Computed values

Al2In3P5 (I-4m2) | DFT-PBEsol | bulk modulus B_0 75 GPa
MgMo3Se4 (P1), neutral Se vacancy | DFT (r2SCAN) | change in total supercell magnetisation on introducing a vacancy 0.00 μB
CrAs2Se6 (R3), +0.8% biaxial strain in the (0001) plane | HSEsol | max. atomic spin moment m_s 3.015 μB
SnCaBa2Te4 (P2/m) | r2SCAN+rVV10 shifted to the HSE06 gap | real part of the refractive index for E ∥ a at 589 nm 3.13 | refractive index along c* at a wavelength of 589 nm 3.22 | refractive index along the b axis at 589 nm 3.28
ZnMg4O5 (C2/m), V_Mg defect, site 4i at 0.2 0 0.8 | r2SCAN with HSE06 band edges | transition level ε(-/2-) measured from the VBM 1.65 eV | transition level ε(-/2-) measured down from the CBM 3.75 eV
Pd4Cu3Sn2 (C2/m), +2% biaxial strain in the (100) plane | WC | calculated VBM–CBM gap 0.0 eV
Sn3S4Te2 (C2/m) | HSE06+D3(BJ) | calculated VBM–CBM gap 0.0 eV
ZnCd3Se2Te2 (R3m) | DFT (r2SCAN) | cell length a 4.407 Å | lattice constant c 43.27 Å
BaB6 (barium hexaboride) (Pm-3m) | r2SCAN+rVV10 | net spin moment 0.0 μB/atom
Pm-3m BaSnO3(110)/Pnma Sb2Se3(100) | r2SCAN+rVV10 | work of separation per unit area 0.68 J m⁻² | shortest interatomic distance across the interface 2.20 Å | interface dipole potential -0.01 eV
AgCrSe2 (silver chromium diselenide) (R3m) | GW (G0W0 from r2SCAN) | calculated direct gap E_g^dir 1.79 eV | calculated band gap with SOC 1.27 eV | Z factor at the valence band edge 0.76 | quasiparticle weight at the conduction band minimum 0.70; vs experiment: band gap 0.5 eV (ordered layered phase, single crystal, optical conductivity from reflectivity); AgCrSe2 (R3m): smallest direct gap 0.84 eV (film, 100 nm, optical absorption edge)
AlRuNiV (F-43m) | DFT (r2SCAN) | wavelength of the reflectance dip 550 nm | dip reflectance 49 %
TiSc3Mg2S8 (R-3m) | r2SCAN shifted to the HSE06 gap | refractive index extrapolated to infinite wavelength 2.38 | ε_∞ 5.65 | refractive index at 589 nm 3.14 | zero-frequency electronic birefringence Δn(0) 0.078 | double refraction for 589 nm light 0.634 | optical absorption edge at 1 μm⁻¹ (direct transitions only) 2.10 eV
R-3m RbNdSe2(10-14)/P4mm PbTiO3(100) | r2SCAN+rVV10 | work of separation per unit area 0.770 J m⁻² | shortest interatomic distance across the interface 2.50 Å | interface dipole potential 0.226 eV
Zr2CrIn2Se6 (C2/m) | hybrid DFT (HSE06) | ε_∞ 12.2 | refractive index 3.49 | optical anisotropy Δn 0.437 | sub-gap reflectivity R 0.307 | electronic polarizability α_e 53.6 Å³ per formula unit
CsSbO2 (C2/c) | AFQMC on cohesion (against r2SCAN) | cohesive energy correction ΔE_coh from AFQMC 0.04 eV per atom
Mg2GeO4 (Pnma), (201) surface | DFT (r2SCAN) | γ_surf 1.4 J m⁻²
TiMo3Si2C6 (P3m1) | hybrid DFT (HSE06) | calculated VBM–CBM gap 0.0 eV
Pd6AcRbO8 (Pm-3) | DFT (r2SCAN) | volume-normalized absorption cross section of a small nanosphere in water (400–700 nm) 22 μm²/μm³ | volume-normalized absorption cross section of a small nanosphere in water (700–1350 nm) 6.7 μm²/μm³
Co4CaB4 (P4_2/n) | DFT (r2SCAN) | Co 3d orbital occupancy per atom 7.8 | occupied Co 3d band center relative to the Fermi level -2.52 eV | B 2p orbital occupancy per atom 2.7 | occupied B 2p band center relative to the Fermi level -4.50 eV
HfZrO4 (HZO) (Pc), Sr_Hf-Y_Zr complex, an ordered alloy | PBE0 (remark: the host may rearrange around Sr_Hf–Y_Zr(0)) | acceptor ionization energy (0/-) 1.20 eV
AlCa3O (Pm-3m) | hybrid DFT (HSE06) | ΔH_f -1.3 eV per atom
Cu4Zn3Al2 (P-3m1) | DFT (r2SCAN) | average imaginary part of the interband relative permittivity (800–2500 nm) 6.3
H8Fe3P2O12 (P2_1/c) | DFT (r2SCAN) | ΔH_f -1.5 eV per atom
MgHf3Co4 (R-3m) | DFT (r2SCAN) | ε_1 at 633 nm 9.4 | imaginary dielectric function ε_2(633 nm) 19
RhTi6Sb2 (P-62m) | DFT (r2SCAN) | R at λ = 450 nm 49 % | R at λ = 550 nm 50 % | R at λ = 633 nm 56 % | R at λ = 650 nm 57 %
MoSnGe2 (Pmc2_1) | DFT-PBEsol | atomic volume 20 Å³ per atom
TaRuO4 (I4_1md) | SCAN | D(E) averaged from about 0.4 eV below to about 0.4 eV above E_F 0.208 states/eV per atom | degree of spin polarisation around E_F -43.16 % | max. atomic spin moment m_s 0.775 μB
C12H10Cl2N2S2 (Cc) | r2SCAN+rVV10 | Pugh's ductility index (B/G) 2.25 | longitudinal acoustic velocity 3.60 km/s | transverse sound velocity 1.90 km/s | average sound velocity 2.12 km/s | θ_Debye 282 K | minimum lattice thermal conductivity κ_min 0.82 W m-1 K-1
Rh2LaB2C (I4/mmm) | hybrid DFT (HSE06) (remark: without LO-TO splitting) | maximum zone-center phonon frequency (no LO-TO splitting) 1226 1/cm
AlFeO3 (Pna2_1) | r2SCAN+U and HSE06 | maximum thickness-shear electromechanical coupling coefficient k² 0.8 % | maximum effective transverse piezoelectric coefficient e_31,f 0.43 C/m² | maximum piezoelectric energy-harvesting figure of merit (FOM) 1.5 GPa
Sn2La5Te2 (Cmce) | DFT (r2SCAN) | net spin moment 0.0 μB/atom